First-principles data

crystal & space group & system & functional & average volume per atom [Å3/atom] & measured \\
\hline
Ti$_4$W$_5$ & #139 & - & r2SCAN+SOC & 16 & - \\
usovite (Ba$_2$CaMgAl$_2$F$_{14}$) & - & - & DFT-r2SCAN & 13 & volume = 12.85 Å³/atom (diffraction) \\
Sr & Fm-3m & - & DFT (LDA) & 49 & volume = 56.32 Å³/atom (diffraction) \\
PbSrSc$_4$O$_8$ & #162 & - & SCAN+rVV10 & 16 & - \\
Fe$_2$Co$_3$Al & #164 & - & DFT-r2SCAN & 11 & - \\
In$_5$GaAs$_6$ & #157 & - & DFT-PBEsol & 27 & - \\
Ca2AgAu3 & Cm & - & DFT-r2SCAN & 22 & - \\
Sr2AgAs & R-3m & - & DFT-r2SCAN & 34 & - \\
NaLuRuH$_6$ & #216 & - & TM & 9 & - \\
GaHf$_2$Te$_4$ & #12 & - & r2SCAN+rVV10 & 30 & - \\
Ca$_2$Ni$_{0.5}$Co$_{0.5}$WO$_6$ & #14 & random substitutional alloy & r2SCAN+U & 12 & - \\
BaLuIO$_6$ & #149 & - & DFT-r2SCAN & 17 & - \\